Simulation summary

crystal; symmetry; method; volume [Å³ per atom]; experiment
trigonal Ti₂C; R3̄m; r2SCAN; 13; -
TiMnFe4; F-43m; r2SCAN; 13; -
Sr-åkermanite (Sr₂MgSi₂O₇); P4̄2₁m; rev-vdW-DF2; 14; volume 13.81 Å³/atom (293 K, diffraction)
MnAgGa₂; P4/mmm; MS2; 15; -
ScTi₂InN; P4/mmm; BEEF-vdW; 16; -
W₂GeC; P6₃/mmc; HSE06; 13; -
Cs4ClBr3; Pm-3m; r²SCAN+SOC; 48; -
ordered Cd₀.₆Hg₀.₄S₀.₂Te₀.₈; R3m; PBEsol; 32; -
FrZnF3; Pm-3m; r2SCAN; 16; -
AgBiO₂; R3̄m; PBEsol; 18; -
Mo3Se4S2; P3m1; r²SCAN+rVV10; 20; -
CuNOF4; P-1; r²SCAN+rVV10; 12; -